Calculated properties

hexagonal CsNdTe2 [#194] by HSE06 (remark: 4f levels left out) → theoretical bandgap energy 1.9 eV
tetragonal CuSiP2 [#122] by r2SCAN → theoretical bandgap energy 0.0 eV
gamma-silicon nitride [#227], sheared by +5.4% between the [001] and [110] axes by HSE06 → theoretical bandgap energy 4.0 eV [experiment: unstrained Si3N4 (Fd-3m): band gap 5.05 eV]
β′-arsenic tritelluride [#11] by HSE06 → theoretical bandgap energy 0.7 eV [experiment: As2Te3 (amorphous): optical gap 0.83 eV (300 K, liquid quenched)]
rhombohedral Lu2NiGeO6 [#148] by HSE06 → theoretical bandgap energy 5.2 eV
hexagonal SrCdSn [#186] by HSE06 → theoretical bandgap energy 0.0 eV
triclinic C15H11Br2CuN2O [#2] by HSE06 → theoretical bandgap energy 1.4 eV
tetragonal CeFe2P2 [#139], (100) facet, t_film = 3.8 Å by PBEsol → theoretical bandgap energy 0.0 eV
Hf3ZrAl2 [P-3m1] by HSE06 → theoretical bandgap energy 0.0 eV
PaHSI [R3m] by HSE06 → theoretical bandgap energy 2.2 eV
monoclinic Ba4Ga2O7 [#14] by HSE06 → theoretical bandgap energy 5.2 eV
demicheleite-(Br) (BiSBr) [Pnma] by r²SCANh → theoretical bandgap energy 2.9 eV [experiment: band gap 1.88 eV (SbSI type)]
monoclinic C11H20N2O [#4] by HSE06 → theoretical bandgap energy 6.0 eV
FrFeTe2 [Immm] by HSE06 → theoretical bandgap energy 1.4 eV
rhombohedral AlLaPtAu [#160] by HSE06 → theoretical bandgap energy 0.0 eV
orthorhombic Ru2SnP [#59] by HSE06 → theoretical bandgap energy 0.0 eV
orthorhombic CsYZnSe3 [#63], geometry: r2SCAN-rVV10 by PBE0 → theoretical bandgap energy 3.7 eV [experiment: optical gap 2.41 eV (orthorhombic, (010) face)]
cubic cobalt monoxide [#225], (110) plane strained biaxially by +1.6%, remaining dimensions unchanged by PBEsol (remark: not the ground state) → theoretical bandgap energy 0.0 eV
CuNpS2 [P21/c] by HSE06 → theoretical bandgap energy 1.4 eV
rhombohedral Mg3ZnO4 [#166] by HSE06 → theoretical bandgap energy 5.2 eV
LaSbS3 [P21/c] by DD-r²SCANH with spin-orbit coupling → theoretical bandgap energy 2.6 eV
tetragonal Cs2TaI5Cl [#107] by HSE06 → theoretical bandgap energy 1.3 eV
cotunnite-type magnesium hydride by HSE06 → theoretical bandgap energy 2.8 eV
monoclinic K2TlInO4 [#10] by r²SCAN+D3(BJ)-ATM → theoretical bandgap energy 1.8 eV
tetragonal Cs5AuSe2 [#140] by HSE06 → theoretical bandgap energy 1.6 eV
tetragonal ZnBeTe2 [#115] by DD-r²SCANH with spin-orbit coupling → theoretical bandgap energy 2.5 eV
tetragonal MgW4Ir5 [#123], (110) facet, t_film = 7.9 Å by PBEsol → theoretical bandgap energy 0.0 eV
monoclinic C18H16 [#14] by HSE06 → theoretical bandgap energy 4.2 eV
La2YMgTe5 [Cmc21] by HSE06 → theoretical bandgap energy 0.0 eV
gadolinium diboride, slab model of the (11-20) surface, thickness ≈ 8 Å, Sc substituted for the outermost Gd by PBEsol → theoretical bandgap energy 0.0 eV
tetragonal NbPt6Ga [#123] by HSE06 → theoretical bandgap energy 0.0 eV
triclinic C13H16N2O5 [#2] by HSE06 → theoretical bandgap energy 3.5 eV